| Formula | Symmetry | Functional | Result | experiment |
|---|---|---|---|---|
| CaAg3 | Pmmn | r2SCAN | plasma energy 5.88 eV; vF,rms 8.96 ×10⁵ m/s; ρλ 13.3 ×10⁻¹⁶ Ω m²; smallest intraband plasma frequency 5.47 eV; maximum Drude plasma frequency 6.38 eV; ρλ along the most favorable axis 11.6 ×10⁻¹⁶ Ω m² | - |
| Pd2Si | Pnma, no. 62 | r2SCAN | plasma energy 4.24 eV; vF,rms 7.33 ×10⁵ m/s; ρλ 21.0 ×10⁻¹⁶ Ω m²; smallest intraband plasma frequency 3.67 eV; maximum Drude plasma frequency 4.53 eV; ρλ along the most favorable axis 17.2 ×10⁻¹⁶ Ω m² | Pd2Si (P-62m): plasma energy 2.8 eV (Drude fit to optical constants) |
| RuNiV6 | Pm-3, no. 200 | r2SCAN | plasma energy 3.24 eV; vF,rms 2.83 ×10⁵ m/s; ρλ 14.1 ×10⁻¹⁶ Ω m² | - |
| HgAu2Th | Fm-3m, no. 225 | r2SCAN | plasma energy 6.15 eV; vF,rms 8.00 ×10⁵ m/s; ρλ 10.9 ×10⁻¹⁶ Ω m² | - |
| Ga2Fe5Mn5 | C2/m, no. 12 | r2SCAN | plasma energy 3.16 eV; vF,rms 3.11 ×10⁵ m/s; ρλ 19.7 ×10⁻¹⁶ Ω m²; smallest intraband plasma frequency 2.81 eV; maximum Drude plasma frequency 3.53 eV; ρλ along the most favorable axis 17.2 ×10⁻¹⁶ Ω m² | - |
| In3MnSc3Ge2 | P-62m, no. 189 | r2SCAN | plasma energy 1.77 eV; vF,rms 2.34 ×10⁵ m/s; ρλ 40.4 ×10⁻¹⁶ Ω m²; smallest intraband plasma frequency 1.66 eV; maximum Drude plasma frequency 1.96 eV; ρλ along the most favorable axis 30.7 ×10⁻¹⁶ Ω m² | - |
| CaNiSi | C2/m | r2SCAN | plasma energy 3.60 eV; vF,rms 4.29 ×10⁵ m/s; ρλ 18.2 ×10⁻¹⁶ Ω m²; smallest intraband plasma frequency 1.92 eV; maximum Drude plasma frequency 4.22 eV; ρλ along the most favorable axis 13.2 ×10⁻¹⁶ Ω m² | - |
| AlSnS2 | P3m1 | r²SCAN+rVV10 | plasma energy 3.89 eV; vF,rms 9.61 ×10⁵ m/s; ρλ 32.2 ×10⁻¹⁶ Ω m²; smallest intraband plasma frequency 1.65 eV; maximum Drude plasma frequency 4.62 eV; ρλ along the most favorable axis 23.0 ×10⁻¹⁶ Ω m² | - |
| Zn3PdSc6 | P21/m, no. 11 | r2SCAN | plasma energy 1.64 eV; vF,rms 1.67 ×10⁵ m/s; ρλ 33.5 ×10⁻¹⁶ Ω m²; smallest intraband plasma frequency 1.43 eV; maximum Drude plasma frequency 1.79 eV; ρλ along the most favorable axis 28.3 ×10⁻¹⁶ Ω m² | - |
| Al5PdTi | P4/mmm, no. 123 | r2SCAN | plasma energy 4.32 eV; vF,rms 5.21 ×10⁵ m/s; ρλ 15.6 ×10⁻¹⁶ Ω m²; smallest intraband plasma frequency 2.91 eV; maximum Drude plasma frequency 4.88 eV; ρλ along the most favorable axis 12.7 ×10⁻¹⁶ Ω m² | - |
| PtMnTi2Sb2 | R3m, no. 160 | r2SCAN | plasma energy 1.65 eV; vF,rms 2.58 ×10⁵ m/s; ρλ 49.9 ×10⁻¹⁶ Ω m²; smallest intraband plasma frequency 1.39 eV; maximum Drude plasma frequency 1.77 eV; ρλ along the most favorable axis 46.2 ×10⁻¹⁶ Ω m² | - |
| SnV4Nb | F-43m, no. 216 | r2SCAN | plasma energy 3.42 eV; vF,rms 2.20 ×10⁵ m/s; ρλ 10.6 ×10⁻¹⁶ Ω m²; transport spin polarisation -15 % | - |
| ScRuAuZn | Pmmm | r2SCAN | plasma energy 3.47 eV; vF,rms 5.80 ×10⁵ m/s; ρλ 25.2 ×10⁻¹⁶ Ω m²; smallest intraband plasma frequency 3.00 eV; maximum Drude plasma frequency 3.85 eV; ρλ along the most favorable axis 21.0 ×10⁻¹⁶ Ω m² | - |
| Al3V4Sc2C3 i-MAX phase | - | r2SCAN | plasma energy 2.06 eV; vF,rms 1.87 ×10⁵ m/s; ρλ 23.2 ×10⁻¹⁶ Ω m²; smallest intraband plasma frequency 1.85 eV; maximum Drude plasma frequency 2.35 eV; ρλ along the most favorable axis 18.8 ×10⁻¹⁶ Ω m² | - |
| Sr4Au3In | Pmm2 | r2SCAN | plasma energy 3.20 eV; vF,rms 4.43 ×10⁵ m/s; ρλ 24.6 ×10⁻¹⁶ Ω m²; smallest intraband plasma frequency 2.41 eV; maximum Drude plasma frequency 3.85 eV; ρλ along the most favorable axis 18.8 ×10⁻¹⁶ Ω m² | - |
| LaPd4CuSn2 | R-3m | r2SCAN | plasma energy 5.18 eV; vF,rms 6.08 ×10⁵ m/s; ρλ 11.9 ×10⁻¹⁶ Ω m²; smallest intraband plasma frequency 3.20 eV; maximum Drude plasma frequency 5.93 eV; ρλ along the most favorable axis 9.17 ×10⁻¹⁶ Ω m² | - |
| Al2InLa8 | Immm, no. 71 | r2SCAN | plasma energy 2.32 eV; vF,rms 2.54 ×10⁵ m/s; ρλ 24.7 ×10⁻¹⁶ Ω m²; smallest intraband plasma frequency 2.25 eV; maximum Drude plasma frequency 2.43 eV; ρλ along the most favorable axis 22.6 ×10⁻¹⁶ Ω m² | - |
| ScEuAs | I4/mmm, no. 139 | r2SCAN | plasma energy 1.93 eV; vF,rms 2.58 ×10⁵ m/s; ρλ 35.8 ×10⁻¹⁶ Ω m²; smallest intraband plasma frequency 1.44 eV; maximum Drude plasma frequency 2.13 eV; ρλ along the most favorable axis 30.4 ×10⁻¹⁶ Ω m² | - |
| Sr5Au4Ge | P4/mmm | r2SCAN | plasma energy 4.48 eV; vF,rms 6.07 ×10⁵ m/s; ρλ 16.2 ×10⁻¹⁶ Ω m²; smallest intraband plasma frequency 3.11 eV; maximum Drude plasma frequency 5.02 eV; ρλ along the most favorable axis 12.7 ×10⁻¹⁶ Ω m² | - |
| Zr6ZnGa2 | P-62m | r2SCAN | plasma energy 2.26 eV; vF,rms 1.96 ×10⁵ m/s; ρλ 21.7 ×10⁻¹⁶ Ω m²; smallest intraband plasma frequency 1.79 eV; maximum Drude plasma frequency 2.99 eV; ρλ along the most favorable axis 13.7 ×10⁻¹⁶ Ω m² | - |
| InAgY2 | Fm-3m, no. 225 | r2SCAN | plasma energy 2.91 eV; vF,rms 3.65 ×10⁵ m/s; ρλ 22.0 ×10⁻¹⁶ Ω m² | - |
| AlZn2Ag8 | C2/m, no. 12 | r2SCAN | plasma energy 7.75 eV; vF,rms 12.2 ×10⁵ m/s; ρλ 10.3 ×10⁻¹⁶ Ω m²; smallest intraband plasma frequency 7.19 eV; maximum Drude plasma frequency 8.19 eV; ρλ along the most favorable axis 9.35 ×10⁻¹⁶ Ω m² | - |
| Zn5Cu6Mn | Immm, no. 71 | r2SCAN | plasma energy 7.20 eV; vF,rms 9.77 ×10⁵ m/s; ρλ 9.86 ×10⁻¹⁶ Ω m²; smallest intraband plasma frequency 6.61 eV; maximum Drude plasma frequency 7.61 eV; ρλ along the most favorable axis 8.72 ×10⁻¹⁶ Ω m² | - |
| AuZnTe2 | I-42d, no. 122 | r²SCAN+rVV10 | plasma energy 3.54 eV; vF,rms 4.36 ×10⁵ m/s; ρλ 20.0 ×10⁻¹⁶ Ω m²; smallest intraband plasma frequency 3.46 eV; maximum Drude plasma frequency 3.70 eV; ρλ along the most favorable axis 19.8 ×10⁻¹⁶ Ω m² | - |
| Rh8Ta | I4/mmm, no. 139 | r2SCAN | plasma energy 5.07 eV; vF,rms 3.80 ×10⁵ m/s; ρλ 8.09 ×10⁻¹⁶ Ω m²; smallest intraband plasma frequency 4.88 eV; maximum Drude plasma frequency 5.43 eV; ρλ along the most favorable axis 7.13 ×10⁻¹⁶ Ω m² | - |
| Pt2RhCa2 | Immm, no. 71 | r2SCAN | plasma energy 3.78 eV; vF,rms 5.92 ×10⁵ m/s; ρλ 22.9 ×10⁻¹⁶ Ω m²; smallest intraband plasma frequency 1.62 eV; maximum Drude plasma frequency 4.49 eV; ρλ along the most favorable axis 15.6 ×10⁻¹⁶ Ω m² | - |
| SnTi2S | R3m, no. 160 | r2SCAN | plasma energy 3.48 eV; vF,rms 3.86 ×10⁵ m/s; ρλ 17.2 ×10⁻¹⁶ Ω m²; smallest intraband plasma frequency 2.94 eV; maximum Drude plasma frequency 3.72 eV; ρλ along the most favorable axis 14.6 ×10⁻¹⁶ Ω m² | - |
| Sr8SbP4 | C2/m, no. 12 | r²SCAN+rVV10 | plasma energy 0.81 eV; vF,rms 3.03 ×10⁵ m/s; ρλ 238 ×10⁻¹⁶ Ω m²; smallest intraband plasma frequency 0.77 eV; maximum Drude plasma frequency 0.88 eV; ρλ along the most favorable axis 191 ×10⁻¹⁶ Ω m² | - |
| InPdRuSc | F-43m, no. 216 | r2SCAN | plasma energy 3.23 eV; vF,rms 4.85 ×10⁵ m/s; ρλ 25.0 ×10⁻¹⁶ Ω m² | - |
| Cu5Pd4Fe | P4/mmm, no. 123 | r2SCAN | plasma energy 5.00 eV; vF,rms 5.83 ×10⁵ m/s; ρλ 13.1 ×10⁻¹⁶ Ω m²; smallest intraband plasma frequency 4.58 eV; maximum Drude plasma frequency 5.19 eV; ρλ along the most favorable axis 11.2 ×10⁻¹⁶ Ω m² | - |
| In2Pt2Ba | I4/mmm, no. 139 | r2SCAN | plasma energy 4.54 eV; vF,rms 7.12 ×10⁵ m/s; ρλ 17.8 ×10⁻¹⁶ Ω m²; smallest intraband plasma frequency 3.54 eV; maximum Drude plasma frequency 4.97 eV; ρλ along the most favorable axis 15.2 ×10⁻¹⁶ Ω m² | - |
| Al3PtV12 | Pmmm, no. 47 | r2SCAN | plasma energy 1.99 eV; vF,rms 1.37 ×10⁵ m/s; ρλ 18.5 ×10⁻¹⁶ Ω m²; smallest intraband plasma frequency 1.79 eV; maximum Drude plasma frequency 2.20 eV; ρλ along the most favorable axis 15.2 ×10⁻¹⁶ Ω m² | - |